Computed values

We ran r2SCAN meta-GGA on Ag2MgSiTe4 [I-42m] and found that its electronic permittivity by r2SCAN is 7.99.
When CaBi2O5 [Pbca] is calculated with r2SCAN shifted to the HSE06 gap, the refractive index at long wavelengths is 2.22, the electronic permittivity is 4.93, the refractive index at 589 nm is 2.41, the birefringence at long wavelengths is 0.094, the birefringence at 589 nm is 0.196 and the onset of direct absorption at 1 per μm is 2.27 eV.
We ran DFT (PBEsol) on Au8In [I4/mmm] (uniaxially strained by -2.25% along [110], zero transverse strain) (remark: doubtful) and found that its density of states within about 0.2 eV of the Fermi level is 0.323 states/eV per atom.
We ran r2SCAN meta-GGA on GdMo2Al4 [I4/mmm] and found that its absorption of a small sphere in water (400 to 700 nm) is 15 μm²/μm³ and its absorption of a small sphere in water (700 to 1350 nm) is 5.5 μm²/μm³.
When Cu2Sc2O5 [Pna21] is calculated with HSE06 hybrid DFT (remark: the magnetic order is undecided), the net magnetic moment is 0.0 μB/atom.
We ran r2SCAN meta-GGA on Y2Ti3O9 [Pnma] and found that its distance to the next valence band is 0.00 eV.
We ran r2SCAN meta-GGA on La4Y4SnGe3N2 [Amm2] and found that its computed band gap is 0.0 eV.
We ran r2SCAN meta-GGA on BiFeSe [Pbca] and found that its mean on site force constant (Bi) is 78 N/m, its mean on site force constant (Fe) is 90 N/m and its mean on site force constant (Se) is 95 N/m.
We ran r2SCAN meta-GGA on Eu2Mo3O10(SeO3)2·H2O [P21/m] and found that its volume is 14 Å³/atom. In the lab, Eu2Mo3O10(SeO3)2·H2O (P21/m) shows a volume of 13.35 Å³/atom (293 K, diffraction).
When C8H6F3NO [P-1] (at 3 GPa) is calculated with HSE06+D3(BJ), the computed smallest direct gap is 4.237 eV.
We ran DSH on B2AsSb [P-4m2] (+4.5% shear deformation between [100] and [001]) and found that its computed smallest direct gap is 1.311 eV.
When rock salt SnS is calculated with HSE06 + SOC, the undoped conductivity over relaxation time (300 K) is 0.72 ×10¹⁸ per Ω m s, the undoped conductivity over relaxation time (600 K) is 5.1 ×10¹⁸ per Ω m s and the undoped conductivity over relaxation time (900 K) is 11 ×10¹⁸ per Ω m s.
We ran PBEsol+D3(BJ) on Ca3N2 [P63/mmc] and found that its formation energy is -0.9 eV/atom. As measured, Ca3N2 (Ia-3) has a formation enthalpy of -431 kJ/mol (298 K, Barin thermochemical tables).
When Tl2PaU2S6 [C2/m] is calculated with r2SCAN+rVV10, the sizes of spin moments (with spin-orbit coupling, Pa) is 0.89 μB and the sizes of spin moments (with spin-orbit coupling, U) is 2.31 μB.
When CuSe6F2 [P-1] is calculated with r2SCAN+rVV10, the distance to the next valence band of its spin is 0.25 eV.
When AgZnInSe3 [Cm] is calculated with r2SCAN + SOC (remark: The undoped crystal's own electrons and holes change the coefficient by 10 μV/K or more up to 10¹⁹ per cm³ at 600 K and up to 10¹⁹ at 900 K, and the second set's often at heavier doping and lower temperature too. Those values, of which some even have their sign reversed, hang on the gap, and on giving electrons and holes the same relaxation time. r2SCAN usually makes a gap too narrow. HSE06 gives these bands a gap of 0.93 eV), the undoped conductivity over relaxation time (best conducting, 300 K) is 0.0014 ×10¹⁸ per Ω m s, the undoped conductivity over relaxation time (best conducting, 600 K) is 0.15 ×10¹⁸ per Ω m s, the undoped conductivity over relaxation time (best conducting, 900 K) is 0.84 ×10¹⁸ per Ω m s, the undoped conductivity over relaxation time (second, 300 K) is 0.00086 ×10¹⁸ per Ω m s, the undoped conductivity over relaxation time (second, 600 K) is 0.10 ×10¹⁸ per Ω m s and the undoped conductivity over relaxation time (second, 900 K) is 0.56 ×10¹⁸ per Ω m s.